Computed values

We ran r²SCAN+rVV10 on hexagonal caesium nickel bromide(11-20) surface [P6<sub>3</sub>/mmc] (7.4 Å thick) and found that its net magnetic moment μ is 0.40 μB/atom.

We ran r2SCAN on the Mössbauer signal from 189Os nuclei in trigonal Sr<sub>3</sub>MgOs<sub>2</sub>O<sub>9</sub> [P-3m1] and found that its Os isomer shift relative to a ¹⁸⁹Ir source is -0.11 mm/s.

When Gd3Au3Bi4 [I-43d] (at 600 K) is calculated with r²SCAN+rVV10, the 50% quantile of the κ<sub>L</sub>-weighted phonon frequency distribution for a 100 nm grain size is 26 cm-1 and the 90% quantile of the κ<sub>L</sub>-weighted phonon frequency distribution for a 100 nm grain size is 73 cm-1.

When monoclinic MgGa<sub>2</sub>TeO<sub>6</sub> [C2/c] is calculated with r2SCAN, the root mean square displacement (RMSD) of Te along the crystallographic a axis at 298 K is 0.072 angstrom, the r.m.s. amplitude of vibration of tellurium parallel to the b axis at 298 K is 0.064 angstrom, the Te c-axis RMS displacement at 298 K is 0.069 angstrom, the root mean square displacement (RMSD) of O along the crystallographic a axis at 298 K is 0.090 angstrom, the r.m.s. amplitude of vibration of oxygen parallel to the b axis at 298 K is 0.087 angstrom and the O c-axis RMS displacement at 298 K is 0.082 angstrom.

We ran r²SCAN+rVV10 on cubic caesium auride [Fm-3m] and found that its net magnetic moment μ is 0.00 μB/atom.

We ran HSE06 on La2TeO6 [P321] and found that its calculated minimum direct band gap is 4.73 eV, its calculated band gap including spin-orbit coupling is 4.72 eV and its calculated smallest same-k valence-to-conduction gap with SOC is 4.72 eV. Measurements on La2TeO6 (P212121) find a band gap of 4.3 eV (powder, diffuse reflectance).

We ran r²SCAN+rVV10 on orthorhombic Cd<sub>4</sub>Se<sub>3</sub>S [Pmm2] and found that its net magnetic moment μ is 0.00 μB/atom.

We ran r²SCAN + SOC on monoclinic C<sub>5</sub>H<sub>14</sub>AsNO<sub>4</sub> [P2<sub>1</sub>] and found that its r2SCAN-calculated gap including spin-orbit effects is 5.41 eV.

We ran r2SCAN on tetragonal Ta<sub>2</sub>NbGa [P4/mmm] and found that its shear modulus is 82.5 GPa, its E is 216 GPa, its Poisson ratio (ν) is 0.31, its density is 12.7 g/cc, its inverse volume compressibility is 187 GPa and its universal anisotropy is 0.17.

When β-platinic oxide(100) surface [Pnnm] (top layer O, then Pt, from the bulk band edges) is calculated with r2SCAN, the surface electron affinity χ is 6.71 eV.

When B3 magnesium telluride (ε<sub>biax</sub> = -3% in the (111) plane) is calculated with r2SCAN, the calculated E<sub>g</sub> (direct) is 3.081 eV. Measurements on unstrained MgTe (F-43m) find a band gap of 3.6 eV.

We ran r²SCAN+U on triclinic RbMnCr<sub>2</sub>O<sub>8</sub> [P-1] and found that its ΔH<sub>f</sub> is -1.87 eV per atom.

When tetragonal BaAl<sub>2</sub>Te<sub>4</sub> [P4/nbm] (temperature: 300 K) is calculated with r²SCAN+rVV10, the phonon thermal conductivity along the a axis is 1.5 W/(m K), the lattice contribution to the b-axis thermal conductivity is 1.5 W/(m K) and the phonon thermal conductivity parallel to c is 3.2 W/(m K).

When hole-type charge carriers in triclinic C<sub>7</sub>H<sub>5</sub>NO<sub>5</sub>Sr [P-1] is calculated with r²SCAN + SOC (remark: The holes are so heavy that they may hop rather than move in bands, which the calculation assumes), the (S²σ/τ)_max at T = 300 K is 5.2 ×10¹⁰ W/(m K² s).

When tetragonal MoZn<sub>2</sub>Al [P4/mmm] (+1.5% [100]/[001] shear strain) is calculated with HSE06, the calculated E<sub>g</sub> is 0.00 eV.

We ran r2SCAN on orthorhombic Zr<sub>2</sub>CuZn<sub>3</sub>(010) surface [Pmm2] (top layer ZrCuZn, then ZrZn<sub>2</sub>) and found that its WF is 4.25 eV.

When orthorhombic Cu<sub>3</sub>TiTe<sub>2</sub>Se<sub>2</sub> [Cmm2] is calculated with r2SCAN, the Cu 3d contribution to N(E<sub>F</sub>) in states per eV per Cu atom is 0.57, the Ti 3d contribution to N(E<sub>F</sub>) in states per eV per Ti atom is 0.72, the Te 5s contribution to N(E<sub>F</sub>) in states per eV per Te atom is 0.004, the Te 5p contribution to N(E<sub>F</sub>) in states per eV per Te atom is 0.97 and the Se 4p contribution to N(E<sub>F</sub>) in states per eV per Se atom is 0.56.

We ran r²SCAN+U+rVV10 on Rb3CuBr5 [I422] and found that its depth of the other spin channel's band edge below the valence band maximum is 0.04 eV and its opposite-spin conduction band edge above the CBM is 3.91 eV.

When Ba2TiSnO6 [Fm-3m] is calculated with r²SCAN + SOC, the SO split-off energy is 0.018 eV, the VB spin splitting is 0.00 meV, the valence-band spin-splitting coefficient α is 0.00 eV Å, the spin splitting Δ<sub>CB</sub> is 0.00 meV and the conduction-band spin-splitting coefficient α is 0.00 eV Å.

We ran r²SCAN with HSE06 band edges on a missing Pt atom in monoclinic AgPtO<sub>2</sub> [P2/m] (1d (0.5, 0, 0), μ<sub>i</sub> fixed by equilibrium with the decomposition products) (remark: further charges may be stable) and found that its formation energy with the Fermi level at midgap is 1.59 eV.

When tetragonal MgRh<sub>2</sub>Ga<sub>4</sub> [P4<sub>2</sub>/mnm] is calculated with r2SCAN, the (ρλ)_max (worst transport axis) is 19.2 ×10⁻¹⁶ Ω m².

When orthorhombic Ho<sub>6</sub>Ni<sub>2</sub>Sn(101) surface [Immm] (top layer Sn, then HoNi) is calculated with r2SCAN, the WF is 3.99 eV.

When monoclinic Sn<sub>4</sub>TeS<sub>3</sub> [Pm] is calculated with r²SCAN+rVV10, the 46 component of the elastic stiffness tensor in Voigt notation is -1.2 GPa.

When Ba2ZnZrSe5 [Cmc21] is calculated with r²SCAN+rVV10 shifted to the HSE06 gap, the calculated E<sub>onset</sub> − E<sub>g</sub> is 0.38 eV, the photon energy at which the direct absorption coefficient reaches 10 μm⁻¹ is 2.75 eV, the direct absorption coefficient at 589 nm is 1.8 per μm and the η<sub>max</sub> of an ideal 0.5 μm thick solar cell (direct transitions only) is 21.6 %.

When orthorhombic TiPt<sub>3</sub>Cu<sub>2</sub> [Cmmm] is calculated with r2SCAN, the density is 15.06 g/cc, the energy above the convex hull of competing phases is 16 meV atom⁻¹, the atomization energy per atom is 5.54 eV per atom and the Fermi-level density of states is 0.38 per eV per atom.

We ran r2SCAN on tetragonal CrMoPt<sub>4</sub> [P4/mmm] and found that its cell volume per atom is 14.6 A^3/atom.

We ran r2SCAN on tetragonal CaAu<sub>9</sub>Al<sub>2</sub> [I4<sub>1</sub>/amd] and found that its reflectivity at 450 nm is 59 %, its reflectivity at 550 nm is 78 %, its reflectivity at 633 nm is 82 % and its reflectivity at 650 nm is 83 %.

We ran r²SCAN+rVV10 on I41/amd HfSiO4(101) on F-43m GaN(110) and found that its work of separation W<sub>sep</sub> is 1.70 J/m², its shortest interatomic distance across the interface is 2.17 angstrom and its interface dipole barrier is -1.45 eV.

When the TiN(100) (Fm-3m)/GeSb<sub>2</sub>Te<sub>4</sub>(0001) (R-3m) interface is calculated with r²SCAN+rVV10 (remark: this method failed a lab check: work of separation), the work of separation W<sub>sep</sub> is 0.611 J/m².

When cubic silver(I) hexafluorophosphate [Fm-3m] is calculated with r2SCAN, the 11 component of the elastic stiffness tensor in Voigt notation is 60.1 GPa, the 12 component of the elastic stiffness tensor in Voigt notation is 16.5 GPa and the 44 component of the elastic stiffness tensor in Voigt notation is 0.6 GPa.

We ran r2SCAN on rhombohedral Fe<sub>3</sub>Te<sub>4</sub> [R-3] and found that its density is 6.89 g/cc, its energy above the convex hull of competing phases is 74 meV atom⁻¹, its atomization energy per atom is 3.34 eV per atom and its Fermi-level density of states is 0.42 per eV per atom.

When tetragonal NbAu<sub>2</sub>Zn<sub>3</sub> [P4/mmm] is calculated with r2SCAN, the 11 component of the elastic stiffness tensor in Voigt notation is 204 GPa, the 12 component of the elastic stiffness tensor in Voigt notation is 99.0 GPa, the 13 component of the elastic stiffness tensor in Voigt notation is 135 GPa, the 33 component of the elastic stiffness tensor in Voigt notation is 145 GPa, the 44 component of the elastic stiffness tensor in Voigt notation is 63.8 GPa and the 66 component of the elastic stiffness tensor in Voigt notation is 26.9 GPa.